DFT results

[PBE] cobalt iron sulfide (Co₂FeS₆) in Pnnm, #58: heat of formation = -0.41 eV atom⁻¹
[vdW-DF-cx] hafnium zirconium titanium nitride (HfZrTiN₃) in I4mm, #107 (remark: doubtful: it includes the strain energy of another functional's geometry): heat of formation = -2.18 eV atom⁻¹
[WC] beta-quartz GeO2 in P6222 (remark: doubtful: it includes the strain energy of another functional's geometry): heat of formation = -1.54 eV atom⁻¹; vs lab value: GeO2 (P3121): formation enthalpy -550 kJ/mol (298 K, thermochemical tables)
[r2SCAN+rVV10] cesium manganese palladium fluoride (Cs₂MnPdF₆) in Fm3̄m, #225: heat of formation = -2.63 eV atom⁻¹
[r2SCAN] LiZrPtAl in F-43m: heat of formation = -0.96 eV atom⁻¹
[r2SCAN] UCoNiSi2 in P4/nmm: heat of formation = -0.66 eV atom⁻¹
[PBE] CsAgCu2Se2 in P-31m: heat of formation = -0.47 eV atom⁻¹
[r2SCAN+rVV10] CsAu2Cd2 in I4/mmm: heat of formation = -0.20 eV atom⁻¹
[r2SCAN] Au2HgIn2Sn in R3m: heat of formation = -0.18 eV atom⁻¹
[r2SCAN] manganese vanadium fluoride (MnVF₆) in R3̄, #148: heat of formation = -3.08 eV atom⁻¹
[PBE] La-Ga compound LaGa₂ in P6/mmm, #191 (remark: doubtful: it includes the strain energy of another functional's geometry): heat of formation = -0.70 eV atom⁻¹; vs lab value: formation enthalpy -207 kJ/mol (298.15 K, liquid gallium solution calorimetry)
[r2SCAN+U+rVV10] thallium manganese bromide (Tl₂MnBr₅) in P3, #143: heat of formation = -0.91 eV atom⁻¹